Simulation summary

DFT-r2SCAN gives the H interstitial in Mg2SnSiN4 (No. 121) (remark: in a cell of 16 atoms) a change in cell volume induced by one extra hydrogen atom of 7.6 Å³. PBEsol+DMFT predicts that D019 Ti3Ga (No. 194) has a largest screened d-shell local moment in the paramagnetic phase of 0.177 Bohr magnetons, a largest unscreened (instantaneous) d-shell local moment of 1.668 Bohr magnetons and a quasiparticle mass renormalisation of 1.240. r2SCAN+rVV10 gives CsTlGa2Br8 (cesium thallium gallium bromide) (No. 148) a volume per atom of 35.0 Å^3/atom. rVV10 predicts that SnReS4 (C2/m) (remark: without LO-TO splitting) has a highest-frequency Γ mode without LO–TO splitting of 336 cm⁻¹. PBEsol+SOC gives intermetallic MnRh2Al3 (No. 123) (+1.5% biaxial strain in (001), no Poisson relaxation) a magnetic moment per atom of 0.38 μ_B/atom. r2SCAN+U gives Cu2NiO2 (copper nickel oxide) (No. 15) (calculated at 300 K) a median free path ℓ of the phonons that carry heat of 15 nm, a v_median of heat-carrying phonons of 2.0 km/s and a median relaxation time of heat-carrying phonons of 6.8 ps. DFT-r2SCAN gives Sc4Zr2Sn3C3 (scandium zirconium tin carbide) (No. 15) a density of states at the Fermi level of 0.30 per eV per atom. HSE12s predicts that intermetallic MgSc5Mn3Ni3 (No. 44) has a theoretical E_g of 0.00 eV. rVV10 predicts that C14H8Hg2I4S6 (No. 2) ((001) biaxial strain, ε = +2.25%) has a volume per atom of 18.3 Å^3/atom. In experiments on unstrained C14H8Hg2I4S6 (P-1), the volume is 17.91 Å³/atom (100 K, diffraction). DFT-r2SCAN predicts that Zr4GaSnN2 (zirconium gallium tin nitride) (No. 187) has a phonon-limited basal-plane resistivity at 300 K of 25.33 μΩ·cm, a phonon contribution to the c-axis resistivity at 300 K of 66.57 μΩ·cm, a dimensionless electron–phonon coupling λ_el-ph of 0.568 and an electron MFP at 300 K of 4.864 nm. DFT-r2SCAN gives intermetallic Sr4Cu (No. 221) a copper site moment of -0.04 Bohr magnetons. DFT-r2SCAN predicts that NdPmO2Se (No. 156) has an electron effective mass of 0.63 mₑ. r2SCAN+SOC predicts that holes in the valence band of alpha-P3N5 (No. 15) has a S at carrier concentration 1e+18 cm⁻³ and T = 900 K of 672 μV K⁻¹, a S at carrier concentration 1e+19 cm⁻³ and T = 900 K of 474 μV K⁻¹ and a S at carrier concentration 1e+20 cm⁻³ and T = 900 K of 283 μV K⁻¹. DFT-r2SCAN gives Y2Au5Al8Si2 (yttrium gold aluminum silicide) (No. 65) a dip position in the reflection spectrum of 480 nm and a reflectivity at the bottom of the spectral dip of 37 %. DFT-r2SCAN gives intermetallic Hf5ZrAl3 (No. 193) a lightness in the CIE L*a*b* color space of 75, a CIE a* of -2, a CIE 1976 b* coordinate of -2 and a C* value in CIELAB color space of 3. DFT-r2SCAN predicts that intermetallic La4Rh3Zn (No. 25) has a modulus of rigidity (G) of 12.9 GPa, an E of 36.2 GPa, a Poisson's ratio of 0.41, a density of 7.86 g/cm3, a bulk modulus of 65.3 GPa and a universal anisotropy of 1.7.